r²SCAN gives CHfTeZr [R3m] a convex hull distance ΔE_hull of 75 meV per atom, a cohesive energy (E_coh) of 6.47 eV atom⁻¹, a density of states at the Fermi level of 0.16 per eV per atom, a bare Sommerfeld coefficient of 1.52 mJ/(mol K²), a calculated density of 9.51 g cm⁻³ and a formation energy per atom including spin-orbit coupling of -0.982 eV atom⁻¹.
r2SCAN+rVV10 predicts that LaSb2Zn2 [P-3m1] has a convex hull distance ΔE_hull of 93 meV per atom, a cohesive energy (E_coh) of 3.22 eV atom⁻¹, a density of states at the Fermi level of 0.33 per eV per atom, a bare Sommerfeld coefficient of 3.90 mJ/(mol K²), a calculated density of 6.55 g cm⁻³ and a formation energy per atom including spin-orbit coupling of -0.578 eV atom⁻¹.
r²SCAN gives AuSb2As [Cm] a convex hull distance ΔE_hull of 49 meV per atom, a cohesive energy (E_coh) of 2.84 eV atom⁻¹, a density of states at the Fermi level of 0.34 per eV per atom, a bare Sommerfeld coefficient of 3.24 mJ/(mol K²), a calculated density of 8.89 g cm⁻³ and a formation energy per atom including spin-orbit coupling of 0.001 eV atom⁻¹.
r²SCAN gives AlCu2Ga3 [P-4m2] a convex hull distance ΔE_hull of 5 meV per atom, a cohesive energy (E_coh) of 3.45 eV atom⁻¹, a density of states at the Fermi level of 0.29 per eV per atom, a bare Sommerfeld coefficient of 4.08 mJ/(mol K²) and a calculated density of 6.40 g cm⁻³.
r²SCAN gives C14 Laves phase Cd2Yb a convex hull distance ΔE_hull of 5 meV per atom, a cohesive energy (E_coh) of 1.75 eV atom⁻¹, a density of states at the Fermi level of 0.72 per eV per atom, a bare Sommerfeld coefficient of 5.07 mJ/(mol K²), a calculated density of 9.12 g cm⁻³ and a formation energy per atom including spin-orbit coupling of -0.360 eV atom⁻¹.
r²SCAN predicts that CaCu9Sn4 [I4/mcm] has a convex hull distance ΔE_hull of 0.0 meV per atom, a cohesive energy (E_coh) of 3.70 eV atom⁻¹, a density of states at the Fermi level of 0.19 per eV per atom, a bare Sommerfeld coefficient of 6.3 mJ/(mol K²), a calculated density of 7.95 g cm⁻³ and a formation energy per atom including spin-orbit coupling of -0.119 eV atom⁻¹.
r²SCAN predicts that O5PTe [Pnma] has a convex hull distance ΔE_hull of 67 meV per atom, a cohesive energy (E_coh) of 4.40 eV atom⁻¹, a density of states at the Fermi level of 0.09 per eV per atom, a bare Sommerfeld coefficient of 1.47 mJ/(mol K²), a calculated density of 4.35 g cm⁻³ and a formation energy per atom including spin-orbit coupling of -1.551 eV atom⁻¹.
r²SCAN gives IrZr3 [Cmcm] a convex hull distance ΔE_hull of 46 meV per atom, a cohesive energy (E_coh) of 6.58 eV atom⁻¹, a density of states at the Fermi level of 1.11 per eV per atom, a bare Sommerfeld coefficient of 10.44 mJ/(mol K²), a calculated density of 9.13 g cm⁻³ and a formation energy per atom including spin-orbit coupling of -0.526 eV atom⁻¹. In experiments on IrZr3 (I-42m), the Sommerfeld coefficient is 17.88 mJ/(mol K²) (from the heat capacity, on a polycrystal).